formula & symmetry & system & method & calculated energy band gap [eV] & experiment \\
\hline
CsBrF & I4/mmm & - & GW (G₀W₀@r²SCAN) & 5.5 & - \\
NaTi2N3 & I4/mmm & - & r²SCAN & 1.1 & - \\
K2MgH2F2 & I4/mmm & - & HSE06 & 6.0 & - \\
Zr3Os4Si2 & P-62m & - & PBE & 0.0 & - \\
antifluorite Li2S & - & - & HSE06@PBE & 4.3 & - \\
Hg2UO4 & P2/m & - & HSE06 & 2.5 & - \\
Rb4Pb3Sn & P-43n & - & HSE06 & 1.0 & - \\
rock-salt CaSe & Fm-3m & - & HSE06@PBE & 3.1 & band gap 3.85 eV (NaCl type, single crystal, 2 K, indirect, X conduction band to Gamma valence band) \\
LuScP2O8 & I-4m2 & - & HSEsol & 6.5 & - \\
NaH2BCO5 & P-1 & - & HSE06 & 7.3 & - \\
SnSi5 & I-4m2 & +3% biaxial strain in the (001) plane & B3LYP & 1.3 & - \\
BaSbS3 & P2_1/c & - & HSE06 & 2.8 & - \\
rock-salt SrS & - & - & GW (G₀W₀@PBE) & 3.9 & band gap 4.32 eV (an indirect gap, at an unstated temperature) \\
ScCu3Se3 & R-3 & at 15 GPa & vdW-DF & 0.8 & - \\
double perovskite Cs2AgInBr6 & - & on the lattice of Cs2AgBiBr6 & LDA & 0.0 & unstrained Cs2AgInBr6 (Fm-3m): optical gap 2.36 eV (powder, diffuse reflectance) \\
CsCdF3 & Pm-3m & - & HSEsol & 5.3 & - \\